DFT results

Q: What does PBE0 give for orthorhombic Ba₃CaO₄ in No. 38?
A: The theoretical direct band gap is 4.47 eV, the D_calc is 5.36 g/cc and the formation energy ΔE_cp relative to the most competing phases is 97 meV/atom.

Q: What does r2SCAN+rVV10 give for rhombohedral YBi₂SbTe₆ in No. 160?
A: The theoretical direct band gap is 0.74 eV.

Q: What does HSE06 give for hexagonal Ba₅P₃H in No. 193?
A: The theoretical direct band gap is 1.26 eV and the theoretical band gap including spin-orbit coupling is 1.27 eV.

Q: What does HSE06 give for trigonal CaRhIO₆ in No. 163?
A: The theoretical direct band gap is 3.69 eV, the theoretical band gap including spin-orbit coupling is 3.42 eV and the theoretical spin-orbit-corrected direct band-gap energy is 3.66 eV.

Task: estimate the HSE06 result for orthorhombic Rb₂Mg₅P₄ in No. 63.
Answer: theoretical direct band gap 2.71 eV and theoretical band gap including spin-orbit coupling 2.70 eV

Task: estimate the HSE06 result for trigonal InSiSe₃ in No. 162.
Answer: theoretical direct band gap 2.11 eV

Task: estimate the HSE06 result for BaCuSiTe3 in Pc.
Answer: theoretical direct band gap 2.36 eV and theoretical band gap including spin-orbit coupling 2.07 eV
Experimentally, BaCuSiTe3 (monoclinic) has a band gap of 1.65 eV.

Q: What does GW (G0W0@r2SCAN) give for MgMnO₃ ilmenite?
A: The theoretical direct band gap is 3.82 eV, the theoretical band gap including spin-orbit coupling is 3.69 eV, the abs(E_VBM↑ − E_VBM↓) is 0.79 eV, the magnitude of the conduction-band-edge exchange splitting is 0.09 eV, the Z_VBM is 0.71 and the QP weight at the CBM is 0.70.

Task: estimate the HSE06 result for CaRu(PO4)2 in C2/m.
Answer: theoretical direct band gap 2.49 eV

Task: estimate the r2SCAN+rVV10 result for monoclinic Na₂PbCeSe₄ in No. 10.
Answer: theoretical direct band gap 0.46 eV and theoretical band gap including spin-orbit coupling 0.27 eV

Q: What does HSE06 give for tetragonal Na₃AmF₈ in No. 139?
A: The theoretical direct band gap is 2.24 eV.

Task: estimate the HSE06 result for rhombohedral BiFeO₃ in No. 160.
Answer: theoretical direct band gap 3.62 eV and theoretical band gap including spin-orbit coupling 3.54 eV

Task: estimate the HSE06+D3 result for tetragonal Cu₂InAlTe₄ in No. 82.
Answer: theoretical direct band gap 1.75 eV, D_calc 5.86 g/cc and formation energy ΔE_cp relative to the most competing phases 2 meV/atom

Task: estimate the HSE06 result for tetragonal Li₂VSiO₅ in No. 129.
Answer: theoretical direct band gap 4.09 eV, D_calc 3.21 g/cc and formation energy ΔE_cp relative to the most competing phases -9 meV/atom

Q: What does r2SCAN+U+rVV10 give for RbTlCuBr4 in P21?
A: The theoretical direct band gap is 0.75 eV and the theoretical band gap including spin-orbit coupling is 0.52 eV.

Q: What does r2SCAN+U give for cubic K₂LiUBr₆ in No. 225?
A: The theoretical direct band gap is 2.26 eV and the theoretical band gap including spin-orbit coupling is 1.98 eV.

Q: What does r2SCAN+rVV10 give for monoclinic CuHgO₂ in No. 14?
A: The theoretical direct band gap is 1.10 eV.

Q: What does r2SCAN give for monoclinic Sr₂MoO₅ in No. 12?
A: The theoretical direct band gap is 2.65 eV.

Q: What does HSE06 give for trigonal RbAgTiBr₆ in No. 149?
A: The theoretical direct band gap is 2.08 eV and the theoretical band gap including spin-orbit coupling is 2.02 eV.

Q: What does HSE06 give for hexagonal Ca₃(BO₃)As in No. 194?
A: The theoretical direct band gap is 3.05 eV and the theoretical band gap including spin-orbit coupling is 2.99 eV.

Q: What does HSE06 give for Rb2Ra2O3 in C2/m?
A: The theoretical direct band gap is 2.28 eV, the theoretical band gap including spin-orbit coupling is 1.55 eV and the theoretical spin-orbit-corrected direct band-gap energy is 2.20 eV.

Q: What does HSE06 give for monoclinic Y₂Zr₃Pt₆Sb₆ in No. 8?
A: The theoretical direct band gap is 1.52 eV and the theoretical band gap including spin-orbit coupling is 0.92 eV.

Task: estimate the HSE06 result for trigonal Ba₆N₃ClF₂ in No. 164.
Answer: theoretical direct band gap 1.85 eV and theoretical band gap including spin-orbit coupling 1.84 eV

Task: estimate the HSE06 result for tetragonal SrIr₄In₂Ge₄ in No. 121.
Answer: theoretical direct band gap 0.92 eV, theoretical band gap including spin-orbit coupling 0.35 eV and theoretical spin-orbit-corrected direct band-gap energy 0.85 eV
Measurements on SrIr4In2Ge4 (I-42m) find a band gap of 0.25 eV (optical).

Q: What does r2SCANh give for Pb4La4Ti7O24 in R3?
A: The theoretical direct band gap is 3.46 eV and the D_calc is 7.10 g/cc.

Task: estimate the HSE06 result for red ZnP₂.
Answer: theoretical direct band gap 2.27 eV
Experiment gives ZnP2 (P43212) a smallest direct gap of 2.46 eV (at an unstated temperature).

Q: What does HSE06 give for orthorhombic TlCuPuS₃ in No. 63?
A: The theoretical direct band gap is 1.50 eV.

Q: What does r2SCAN+rVV10 give for orthorhombic SiCO₄ in No. 31?
A: The theoretical direct band gap is 5.96 eV.

Task: estimate the HSE06 result for rhombohedral InSiS₃ in No. 148.
Answer: theoretical direct band gap 2.86 eV and theoretical band gap including spin-orbit coupling 2.26 eV

Q: What does HSE06 give for orthorhombic Al₂AmS₄ in No. 66?
A: The theoretical direct band gap is 2.30 eV and the theoretical band gap including spin-orbit coupling is 1.68 eV.

Q: What does HSE06 give for orthorhombic BiMg₂VO₆ in No. 63?
A: The theoretical direct band gap is 4.69 eV.

Task: estimate the vdW-DF2 result for cubic RuSe₂.
Answer: theoretical direct band gap 0.64 eV